mullite-type Mn2BiO5; LDA; bulk modulus 177 GPa; vs lab value: bulk modulus = 138 GPa (synchrotron powder XRD in diamond anvil cell)
Ga4Ta3Zr2 in P2_1/c; r²SCAN; bulk modulus 161 GPa
MnAuS2 in P2/c; PET-OMat-S (machine-learned potential); bulk modulus 78 GPa
tantalum(V) oxide in C2/m; r²SCAN; bulk modulus 68 GPa
TaBa2As3 in Cmcm; r2SCAN+rVV10; bulk modulus 53 GPa
Pd5La in P6/mmm; PBEsol; bulk modulus 150 GPa
indium(III) nitride; vdW-DF3-opt2; bulk modulus 128 GPa; vs lab value: bulk modulus = 140 GPa (wurtzite, 300 K, adiabatic, derived from measured elastic constants)
Co3NiAlSi3 in P21; r²SCAN; bulk modulus 222 GPa
Zn2BaRb2S4 in P-1, P-1 order with 50% unlike pairs; PET-MAD-S 1.6 (machine-learned potential); bulk modulus 26 GPa
neodymium cuprate in I4/mmm; MACE-MPA-0 (machine-learned potential); bulk modulus 136 GPa
Mg2InSbO6 in R3; r²SCAN; bulk modulus 167 GPa
Fe15Pd in Pm-3m; r²SCAN; bulk modulus 180 GPa
GaMnInF6 in P312; PBEsol; bulk modulus 37 GPa
Au3Ag2Mg in Cmmm; r²SCAN; bulk modulus 116 GPa
IrTb6Se5 in C2/m; r²SCAN; bulk modulus 66 GPa
Al5InSr2Ba3 in P-6m2; r²SCAN; bulk modulus 31 GPa
CoCa2O3 in P-3m1; HSE06; bulk modulus 135 GPa
CuGeON in Pmc2_1; r²SCAN; bulk modulus 79 GPa
Ga4Pd3Ni in R3; r²SCAN; bulk modulus 151 GPa
Ti23MgO40 in Cm; r2SCAN+U; bulk modulus 179 GPa
FeMnLa3S7 in P6_3; r²SCAN; bulk modulus 60 GPa
GaAu4Ba2Si3 in P-4m2; r²SCAN; bulk modulus 82 GPa
Rh2Ta in Pnma; r²SCAN; bulk modulus 255 GPa
Y4RhSe3 in Cmmm; r²SCAN; bulk modulus 72 GPa